Calculated properties

crystal  space group  observed  theory  result
nickel monoaluminide  R-3m  NiAl (Pm-3m): Poisson's ratio = 0.318 (ultrasonic pulse-echo)  PET-OMAD-S (machine-learned potential)  Poisson's ratio (Voigt–Reuss–Hill average) 0.325; aggregate compressional wave velocity VP 6.262 km/s; transverse elastic wave velocity in the polycrystal 3.186 km/s; θD^el 467.8 K
WP2  C2/m  density = 9.3 g/cm³ (α)  DFT-r2SCAN  D_calc 9.25 g/cc; cohesive energy Ec 5.30 eV atom⁻¹; Fermi-level density of states 0.25 per eV per atom
LiSr4B3N6  Im-3m  -  r2SCAN+rVV10, averaged at 300 K  direction-averaged hole mass 0.89 m_e
L10 NbIr  -  volume = 15.66 Å³/atom (diffraction)  DFT-PBE  cell volume per atom 16.1 Å³/atom
CsCr2OS2  P4/mmm  -  DFT-r2SCAN  D_calc 4.42 g/cc; formation energy ΔEcp relative to the most competing phases 13 meV atom⁻¹; cohesive energy Ec 4.21 eV atom⁻¹; Fermi-level density of states 0.47 per eV per atom
InGaAl2P4  P-4m2  -  PET-MAD-S 1.6 (machine-learned potential)  cell volume per atom 21.7 Å³/atom
VMn4CoGa2  R3m  -  DFT-r2SCAN  magnetic moment 0.42 μ_B/atom
Ba2Si2O5Cl2  R32  -  optB86b-vdW  D_calc 3.81 g/cc; formation energy ΔEcp relative to the most competing phases 46 meV atom⁻¹
TlScS2  P63/mmc  -  r2SCAN+rVV10  D_calc 5.71 g/cc; formation energy ΔEcp relative to the most competing phases -30 meV atom⁻¹; cohesive energy Ec 4.79 eV atom⁻¹
EuCuSb  P63/mmc  -  DFT-r2SCAN  D_calc 7.57 g/cc; formation energy ΔEcp relative to the most competing phases -50 meV atom⁻¹; cohesive energy Ec 3.71 eV atom⁻¹; Fermi-level density of states 0.26 per eV per atom
CsKSe  Imma  -  DFT-PBE  formation enthalpy -0.99 eV atom⁻¹
Rb4CoO2I2  Immm  -  r2SCAN+rVV10  largest site-resolved magnetic moment 2.00 Bohr magnetons; spontaneous magnetization 0.00 T; energy of the lowest non-ferromagnetic order relative to the ferromagnetic state -185 meV per magnetic atom